PBEsol gives CMoW (I41md) an enthalpy of formation of -0.10 eV atom⁻¹.
r2SCAN+rVV10 gives Br4CuIMg2 (P21/m) a m*_DOS,e of 0.33 m_e, a lightest principal electron mass of 0.32 m_e, a maximum directional electron effective mass of 0.39 m_e, a splitting between the lowest and next conduction bands at the conduction band minimum of 1.09 eV, a density of states effective mass of holes mdh of 2.16 m_e and a minimum eigenvalue of the hole effective-mass tensor of 0.37 m_e.
r2SCAN+rVV10 predicts that CuFe2GaTe4 (I-42m) has a theoretical density of 5.77 g/cc, an energy relative to competing phases of 82 meV/atom and an E_coh per atom of 3.51 eV atom⁻¹.
r²SCAN gives EuPt2Sb2 (P4/nmm) a theoretical density of 11.36 g/cc, an energy relative to competing phases of 16 meV/atom, an E_coh per atom of 4.59 eV atom⁻¹ and a DOS at EF of 0.60 per eV per atom.
r²SCAN gives CaGeI4 (Pmma) a me* of 0.21 m_e.
PBEsol predicts that α-gallium(III) nitride (ε_biax = -0.8% in the (11-20) plane) (remark: without LO-TO splitting) has a highest optical phonon frequency at Γ of 692 cm⁻¹. As measured, unstrained GaN (P63mc) has a highest zone-centre phonon of 692 cm⁻¹ (300 K, inelastic x-ray scattering).
PET-OMAD-S (machine-learned potential) predicts that ScInN2 (I-42d) has a bulk modulus B0 of 136 GPa.
r2SCAN+rVV10 gives BBe2F3H4 (P21) a magnetic moment per atom of 0.00 Bohr magnetons per atom.
r2SCAN+rVV10 gives InGaS3 (Cmc21) a theoretical density of 4.18 g/cc, an energy relative to competing phases of -9 meV/atom and an E_coh per atom of 3.78 eV atom⁻¹.
r2SCAN+rVV10 predicts that BeC2K2O6 (C2/c) has a theoretical density of 2.29 g/cc, an energy relative to competing phases of 3 meV/atom and an E_coh per atom of 5.51 eV atom⁻¹.
r²SCAN gives AgSTe (P213) a width of the photon-energy interval showing hyperbolic behaviour of 0.00 eV, a chroma of 10, a CIELAB lightness of 61, an a* of -10, a color coordinate b* of 0.00 and a smallest eigenvalue of the plasma frequency tensor of 3.50 eV.
r²SCAN predicts that Os3Si2WZr3 (P-62m) has a theoretical density of 11.97 g/cc, an E_coh per atom of 7.17 eV atom⁻¹ and a DOS at EF of 0.45 per eV per atom.
r2SCAN+rVV10 gives YC (C2/m) a magnetic moment per atom of 0.00 Bohr magnetons per atom.
r2SCAN+rVV10 predicts that Mg3W4Se8Br6 (P312) has a theoretical density of 6.27 g/cc, an energy relative to competing phases of 16 meV/atom and an E_coh per atom of 4.38 eV atom⁻¹.
r2SCAN+rVV10 gives HfTaTe4 (P2/m) an E_exf of 22.2 meV/Å^2.
HSE06 predicts that NaCaBi (Pnma) has a theoretical lowest direct bandgap of 0.87 eV.
r²SCAN gives Na6Mg2Bi3Sb4 (P4/nmm) an enthalpy of formation of -0.43 eV atom⁻¹.
PBEsol predicts that a Cu3InO2(0001) slab (R-3m) (film thickness 9.8 Å) has a surface electron affinity of 4.42 eV.
PBEsol predicts that HfN2Ti3 (Amm2) has a frequency of the lowest Γ-point optical mode (negative values denote imaginary frequencies) of 65.25 cm⁻¹, an electron-phonon coupling parameter of 0.352 and a mean free path of electrons at 300 K of 5.687 nm.
PBE gives rock-salt barium sulphide (ε_biax = +1% in the (001) plane) a reciprocal of the direction-averaged inverse hole effective mass of 0.588 m_e, a strain energy of 2.043 meV/atom and a mean biaxial stress (tension positive) of 0.934 GPa.
DD-RSH-CAM with spin-orbit coupling gives H8N2Se4 (C2) a theoretical band-gap energy of 2.82 eV.
rev-vdW-DF2 predicts that a free-standing 2D crystal of MoS6W2 (Cm) (thickness 1 layer) has a surface electron affinity of 4.11 eV.
r²SCAN predicts that CN2O2Sr3 (P-3m1) has an enthalpy of formation of -1.95 eV atom⁻¹.
r²SCAN predicts that silver indium telluride (R-3m) has a magnetic moment per atom of 0.00 Bohr magnetons per atom.